r2SCAN run on Eu2Mg17 (#194) finished: mean Bader basin volume (Eu) = 26.8 Å³, mean Bader basin volume (Mg) = 19.4 Å³
r2SCAN with HSE06 band edges run on norsethite BaMg(CO3)2 (#167), hydrogen interstitial (H_i), in the growth that favours it most (remark: further charges may be stable) finished: formation energy with Fermi level in mid gap = 1.61 eV
r2SCAN+rVV10 run on Pa2PI2 (#164) finished: electrons per atom (filled shells, Pa 6d) = 3.0, electrons per atom (filled shells, Pa 5f) = 1.7, band centre from the Fermi level (filled shells, Pa 5f) = -1.15 eV, electrons per atom (filled shells, P 3p) = 3.1, band centre from the Fermi level (filled shells, P 3p) = -3.55 eV, electrons per atom (filled shells, I 5p) = 5.0
PBEsol run on Rb2MgCdF6 (Fm-3m), +1.5% biaxial strain in the (001) plane finished: lowest optical phonon at the zone centre (negative if imaginary) = 64.48 cm⁻¹, mean electronic relative permittivity = 2.337, long-wavelength refractive index (mean over directions) = 1.529, birefringence (extraordinary less ordinary index) = -0.002
r2SCAN run on DyReB4 (#55) finished: mean Bader basin volume (Dy) = 13.5 Å³, mean Bader basin volume (Re) = 14.5 Å³, mean Bader basin volume (B) = 8.5 Å³
HSE06 run on Cd2GeSiSb4 (I-4) finished: calculated smallest direct gap = 0.470 eV, hole mass (harmonic mean over directions) = 0.072 m_e
r2SCAN+U run on CdNiF4 (#65) finished: distance to the next valence band of its spin = 0.24 eV
r2SCAN run on NbRhPdPt (#119) finished: formation energy = -0.58 eV per atom
r2SCAN + SOC run on Ta2O5 (#12), hole carriers finished: Seebeck coefficient at 300 K (doping 1e+18 per cm³) = 666 μV/K, Seebeck coefficient at 300 K (doping 1e+19 per cm³) = 467 μV/K, Seebeck coefficient at 300 K (doping 1e+20 per cm³) = 271 μV/K, Seebeck coefficient at 300 K (doping 1e+21 per cm³) = 101 μV/K
r2SCAN, from the optical spectrum run on Ta3In (#123) finished: plasma energy of the free electrons = 3.94 eV
r2SCAN run on wurtz-stannite Ag2CdSiS4 finished: mean static permittivity = 8.9, mean polar phonon = 31 meV, mean phonon = 25 meV
PBE run on RbSc(SeO3)2 (#186) finished: volume = 17.8 Å³ per atom [measured: volume 16.57 Å³/atom (298 K, diffraction)]